Measured properties

- GdNi2 (C15, Fd-3m, Z = 8): conventional cell volume (measured) 375 Å³
- EuMn2As2 (trigonal CaAl2Si2-type, P-3m1, 5 atoms per cell, 300 K, hexagonal setting, powder XRD): conventional cell volume (measured) 115 Å³
- PrN (Fm-3m, 8 atoms per cell, diffraction): conventional cell volume (measured) 149 Å³
- ZnPbO3 (R3c, hexagonal axes, 30 atoms per cell, powder, synchrotron X-ray diffraction): conventional cell volume (measured) 364 Å³
- BaPb3 (hR36, R-3m, hexagonal axes, Z = 9): conventional cell volume (measured) 1190 Å³
- LiRh (LiRh type, P-6m2, Z = 1): conventional cell volume (measured) 26 Å³
- Tb3InN (cubic, Pm-3m, 5 atoms per cell): conventional cell volume (measured) 112 Å³
- UN (rock-salt, Fm-3m, Z = 4, 298 K): conventional cell volume (measured) 117 Å³
- C3H3O2N (Pc, 36 atoms per cell, 298 K, diffraction): conventional cell volume (measured) 339 Å³
- NdRu2Ge2 (CeAl2Ga2 type, I4/mmm, Z = 2): conventional cell volume (measured) 180 Å³
- LaNi5 (CaCu5 type, P6/mmm, Z = 1): conventional cell volume (measured) 87 Å³
- TbScO3 (orthorhombic perovskite, Pnma, Z = 4, single crystal, Pbnm setting): conventional cell volume (measured) 247 Å³